Compound  Space group  System  Method  Remark  Result  expt.
defect pyrochlore RbNiCrF₆  No. 74  -  r2SCAN+U+rVV10  -  theoretical band gap 3.29 eV  -
Mg₂InTe₂I₃  No. 156  -  r2SCAN+rVV10  -  electron DOS mass 0.87 m₀; electron effective mass in the lightest direction 0.36 m₀; effective electron mass m_n* in the direction of largest mass 2.60 m₀; energy separation to the next conduction band at the CBM 1.61 eV; density of states effective mass of holes m_dh 2.99 m₀; smallest principal effective mass of holes 1.02 m₀  -
Ta₂SnSiC₄  No. 156  1/1 SL  DFT (PBEsol)  -  cell volume per atom 13.6 Å^3/atom  -
Ru₂RhNi  No. 156  -  DFT-LDA  -  D(E) averaged from about 0.2 eV below to about 0.2 eV above E_F 1.141 states/eV per atom; Fermi velocity averaged over the Fermi surface 3.526 10⁵ m/s  -
SnSb₂  No. 164  wavelength: 300, thickness: 10  DFT (PBEsol)  -  plasma energy (minimum over polarisation directions) 9.95 eV; photon-energy span of the optically clear window above the lowest-lying plasmon mode 0.00 eV; reflectance at 300 nm 82 %; negative of the ratio of the real to the imaginary part of the permittivity at 300 nm 3.88; L* 97; CIE a* 0.00  -
ScSBr (001)  No. 59  -  HSE06, with the vacuum from r2SCAN+rVV10  -  surface HSE06-calculated ionization energy (IE) 7.37 eV; EA (HSE06, most stable surface) 4.24 eV  -
wurtzite MgTe  No. 186  -  DFT (PBEsol)  -  theoretical largest gap near E_F 2.386 eV; theoretical E_LUMO − E_HOMO 2.386 eV  band gap = 3.49 eV (β, wurtzite, direct)
Zr₂TcCd  No. 123  -  r2SCAN with the coupling to phonons  -  electronic heat capacity coefficient γ_el (r2SCAN functional) 15.81 mJ/(mol K²)  -
ScPtBe  P63/mmc  -  r2SCAN meta-GGA  -  ρ 8.89 g/cm3; atomization energy per atom 5.39 eV per atom; density of states at the Fermi energy 0.64 per eV per atom  -
MoSeTe  No. 160  freestanding sheet, 3 layers thick  DFT-LDA  -  cleavage energy E_cl 0.31 J m-2  -
GeB2O5  Pna21  -  HSE06 hybrid DFT  -  theoretical band gap 7.18 eV  -
Ba₂Mg₃MnSb₄  No. 156  -  r2SCAN+rVV10  or more  effective electron mass m_n* in the direction of largest mass 50 m₀  -
ZnTe  -  uniaxial strain ∥ [111]: +2%  DFT (PBEsol)  -  lattice parameter a 6.091 Å; ρ 5.675 g/cm3; average distance from each atom to its closest neighbor 2.633 Å; shortest Te nearest-neighbour distance 2.633 Å; distance from Te to its farthest first-shell neighbor 2.652 Å; average Poisson strain -0.361 %  unstrained ZnTe (F-43m): a = 6.1 Å (300 K); unstrained ZnTe (zincblende, F-43m): density = 5.636 g/cm³
Co₆BP₂  No. 189  -  r2SCAN meta-GGA  -  largest local moment 1.18 Bohr magnetons; magnetic polarization J 0.71 T; unsigned degree of spin polarisation at E_F 83 %; energy of the lowest non-ferromagnetic order relative to the ferromagnetic state 36.4 meV per magnetic atom  -
As4O7  R-3m  -  r2SCAN+D4  -  net spin moment 0.00 μB per atom  -
Cs₂HfF₆  No. 164  -  rev-vdW-DF2  -  ΔH_f -3.58 eV per atom  -
BaBeNH  No. 26  -  PBE0  -  net spin moment 0.00 μB per atom  -
Hf3AlN  Cmcm  -  PET-OMAD, quasi-harmonic to first order, on a structure that the potential relaxed and DFT didn't  -  α_L (directional avg., 300 K, ML potential) 7.5 ppm/°C; average linear CTE (300–1000 K, MLIP) 8.2 ppm/°C; α_a(300 K) from a machine-learned interatomic potential 1.1 ppm/°C; linear thermal expansivity parallel to b at T = 300 K (machine-learned force field) 10.9 ppm/°C  -
BaSbS₂I  No. 15  -  DFT (PBE)  -  ρ 4.45 g/cm3; decomposition energy ΔE_d (compound minus competing phases) 30 meV atom⁻¹; atomization energy per atom 3.52 eV per atom  -
BN  No. 216  uniaxial strain ∥ [110]: +3%  DFT (PBEsol)  -  softest optical mode frequency at q = 0 (negative if unstable) 968.1 cm⁻¹; average lattice thermal conductivity at 300 K 725.0 W/(m·K); average κ_L at 300 K (isotopically pure) 1513 W/(m·K)  unstrained BN (cubic, F-43m): thermal conductivity = 6 W/(cm K) (300 K)
NdMgNi₂  No. 51  -  r2SCAN meta-GGA  -  cell volume per atom 18.7 Å^3/atom  -
2H-NbS₂  No. 194  freestanding sheet, 4 layers thick  PBE+D3(BJ)  -  cleavage energy E_cl 0.55 J m-2  -
GeSiC₂  No. 115  -  DFT (PBE)  -  cell volume per atom 11.4 Å^3/atom  -
Ca₂PI  No. 166  under 8 GPa pressure  optB88-vdW  -  cell volume per atom 25.1 Å^3/atom  Ca2PI (R-3m) at ambient pressure: volume = 29.75 Å³/atom (diffraction)
FeCo2P  I-4  -  r2SCAN meta-GGA  -  net spin moment 1.21 μB per atom  -
LiSn₃ (103)  No. 139  -  r2SCAN+rVV10  -  electron work function 4.07 eV  -
Ca₃Y₂Ti₃O₁₂  No. 230  temperature: 300  r2SCAN meta-GGA  -  lattice thermal conductivity along the most conductive direction at 300 K (BTE, r2SCAN) 2.19 W/(m·K); r2SCAN-BTE orientationally averaged lattice thermal conductivity at 300 K in the isotopically pure limit 2.22 W/(m·K); four-phonon scattering rate of heat-carrying phonons normalized to their total rate at 300 K (Boltzmann equation, r2SCAN functional) 8 %; cutoff MFP giving half of the total lattice thermal conductivity at 300 K by the BTE with the r2SCAN meta-GGA 13.0 nm; a-axis lattice thermal conductivity at 300 K (r2SCAN, phonon BTE) 2.19 W/(m·K); b-axis κ_l at T = 300 K obtained by solving the BTE with the r²SCAN functional 2.19 W/(m·K)  -
CuAu-ordered Ga₂PAs  -  -  DFT-LDA  -  cell volume per atom 21.1 Å^3/atom  -
TcRhSi₂  No. 225  -  time-dependent LDA  -  energy loss at the strongest EEL peak by time-dependent density functional theory 24.0 eV  -
Na₂H(OH)  No. 11  -  HSE06 hybrid DFT  -  theoretical minimum vertical gap between the valence and conduction bands 5.15 eV  -
Ba₂CuNbO₆  No. 225  -  r2SCAN meta-GGA  -  largest local moment 0.97 Bohr magnetons; magnetic polarization J 0.00 T; energy of the lowest non-ferromagnetic order relative to the ferromagnetic state -107 meV per magnetic atom  -
Ti₃SnB  No. 221  -  r2SCAN+rVV10  -  ρ 5.73 g/cm3; decomposition energy ΔE_d (compound minus competing phases) 65 meV atom⁻¹; atomization energy per atom 5.45 eV per atom; density of states at the Fermi energy 0.63 per eV per atom  -